First-principles data

K2ZnH4 (Pnma) | r2SCAN meta-GGA | vibrational Helmholtz energy A_vib at 50 K 102 meV per atom | vibrational Helmholtz energy A_vib at 100 K 100 meV per atom | vibrational Helmholtz energy A_vib at 200 K 87 meV per atom | vibrational Helmholtz energy A_vib at 298 K 67 meV per atom | vibrational Helmholtz energy A_vib at 600 K -22 meV per atom | vibrational Helmholtz energy A_vib at 1000 K -190 meV per atom
RbRh5S8 (C2/m) | r2SCAN meta-GGA | rigidity modulus 35.7 GPa | E 92.8 GPa | Poisson ratio (ν) 0.30 | theoretical density 5.38 g cm⁻³ | bulk modulus (K) 71.1 GPa | universal elastic anisotropy index 0.98
D019 MoCo3 (P63/mmc), (0001) surface, ending in MoCo3 over MoCo3 | r2SCAN meta-GGA | WF 4.90 eV
(311)-oriented Nb4AlTe4Se4 surface (#216), Nb-terminated, with Se, Se (out of TeSe2) and Nb beneath | r2SCAN+rVV10 | WF 4.35 eV
Fe7Tc(PO4)8 (Pm) | r2SCAN+U | heat of formation -2.17 eV per atom
Ba2S3 (#12) | the RPA on formation and cohesion (on r2SCAN's orbitals) | cohesive energy in the random-phase approximation 4.21 eV per atom | ΔEf^RPA -1.85 eV per atom
ScSiTe3 (#148) | HSE06+D3 | magnetization M 0.00 Bohr magnetons per atom
YZnSn (P63/mmc) | r2SCAN meta-GGA | theoretical density 6.53 g cm⁻³ | E_hull (compound itself excluded from the hull) -63 meV per atom | crystal binding energy relative to isolated atoms 3.64 eV per atom | density of states at the Fermi energy 0.15 per eV per atom
calcium acetylide-II | r2SCAN meta-GGA | bulk modulus K 56 GPa [experimental value: CaC2 (CaC2-I, tetragonal, I4/mmm): bulk modulus = 62 GPa (powder, in situ high-pressure XRD)]
(100)-oriented Co10FeB3 surface (#225) | r2SCAN meta-GGA | surface energy 2.72 J m⁻²
MgSc2Y3 (#123) | r2SCAN meta-GGA | heat of formation 0.02 eV per atom
InPt5P (#123) | HSE06 hybrid DFT | lowest optical-branch frequency at the BZ center (negative for an imaginary mode) 57.47 cm⁻¹
ZnCuSi2O6 (#15) | r2SCAN meta-GGA (remark: has imaginary modes; without LO-TO splitting) | highest Γ-point phonon frequency 1070 cm⁻¹
BiSrBa3O6 (#148) | HSE06 hybrid DFT | calculated energy band gap 1.44 eV
AgGaSe2 (P-4m2) | r2SCAN+D4 | heat of formation -0.49 eV per atom [experimental value: AgGaSe2 (I-42d): formation enthalpy = -239.4 kJ/mol, or -0.6203 eV/atom (298 K, EMF)]
GaSr2GeN (#11) | r2SCAN meta-GGA | electron effective mass along the b axis 0.36 m0 | me* (29° from c*) 0.47 m0 | me* at 29° from a 2.4 m0